Computed values

Task: estimate the r2SCAN+U shifted to the HSE06 gap result for PuVF6 (space group P-1).
Answer: long-wavelength refractive index 1.62, high-frequency dielectric constant 2.64, index of refraction at 589 nm 1.66, static electronic birefringence 0.117, birefringence at 589 nm 0.164 and E_onset (direct absorption, α = 1/μm) 2.75 eV

Task: estimate the HSE06 with spin–orbit coupling result for hole carriers in barium orthotitanate (space group P2_1/c, monoclinic).
Answer: thermoelectric power at 600 K and a carrier density of 1e+18 cm⁻³ 722 uV/K, thermoelectric power at 600 K and a carrier density of 1e+19 cm⁻³ 523 uV/K, thermoelectric power at 600 K and a carrier density of 1e+20 cm⁻³ 326 uV/K and thermoelectric power at 600 K and a carrier density of 1e+21 cm⁻³ 141 uV/K

Q: What does r²SCAN give for SrAgIn (space group Imm2) (-2.25% biaxial strain in the (001) plane)?
A: The cell length a is 4.864 Å, the b-axis length is 7.816 Å, the c is 8.513 Å, the ρ is 6.369 g/cm3, the average distance from each atom to its closest neighbor is 3.029 Å and the minimum distance from Ag to its nearest neighbors is 2.845 Å.
When SrAgIn (Imm2) is measured, a = 4.959, b = 7.947, c = 8.519 Å (X-ray diffraction, on the paper's own axes).

Q: What does r2SCAN+rVV10 give for La4SbS3 (space group Pmmm, orthorhombic)?
A: The elastic tensor component C11 is 130 GPa, the elastic tensor component C12 is 20.5 GPa, the elastic tensor component C13 is 79.4 GPa, the elastic tensor component C22 is 184 GPa, the elastic tensor component C23 is 20.8 GPa and the elastic tensor component C33 is 131 GPa.

Task: estimate the r²SCAN result for a V_O center in a-TeO2 (⟨…⟩ over sites) (remark: the same calculation in HSE06 failed its lab check; a learned potential made the glass).
Answer: double donor level (2+/+) above Ev 1.96 eV, donor level (+/0) above Ev 1.13 eV, acceptor level (0/-) above Ev 2.41 eV, double acceptor level (-/2-) above Ev 1.64 eV, transition level (2+/0) above Ev 1.55 eV and transition level (0/2-) above Ev 2.03 eV

Task: estimate the r2SCAN with HSE06 band edges result for O vacancy in Ba3SrSb2O9 (space group P-1) (site 2i at 0.05 0.56 0.23) (remark: further charges may be stable).
Answer: zero-phonon energy for electron capture at a centre of charge +1 2.63 eV, Franck-Condon shift dFC for capture of an electron by a center of charge +1 1.53 eV, ⟨ħω⟩ (e⁻ capture, initial q = +1) 44 meV, HR factor S, lower limit (e⁻ capture, charge state +1) 34.7, classical barrier for nonradiative electron capture in the +1 charge state 0.20 eV and emission peak energy for radiative electron capture in charge state +1 1.10 eV

Task: estimate the r2SCAN+rVV10 result for C12H16N2O6S2 (space group P21/c).
Answer: E_f -0.42 eV/atom

Task: estimate the r²SCAN result for Bi16CrTi15O56 (space group P-1, triclinic).
Answer: calculated band gap 0.67 eV

Q: What does r²SCAN give for AcBiSnO6 (space group P-31c, trigonal)?
A: The first-neighbor distance r(Sn–O) is 2.07 Å, the first-neighbor distance r(Bi–O) is 2.11 Å and the first-neighbor distance r(Ac–O) is 2.55 Å.

Q: What does PBEsol+D3 give for 2H-silver gallium oxide (space group P6_3/mmc, hexagonal)?
A: The calculated band gap is 0.67 eV.
Experimentally, AgGaO2 (α, delafossite, R-3m) has a band gap of 2.38 eV.

Q: What does r2SCAN with HSE06 band edges give for a P_C center in 6H-silicon carbide (space group P6_3mc, hexagonal) (Wyck. 2b, frac. coords. 1/3 2/3 0.71) (remark: further charges may be stable)?
A: The donor level (+/0) above Ev is 2.83 eV and the donor level (+/0) below Ec is 0.08 eV.
Measurements on SiC (6H, P63mc) find a defect level below the conduction band of 80 meV (for P, donor, hexagonal site).

Task: estimate the r2SCAN+rVV10 result for Lu2IrIn (space group Fm-3m, cubic).
Answer: V/N 20.9 Å^3/atom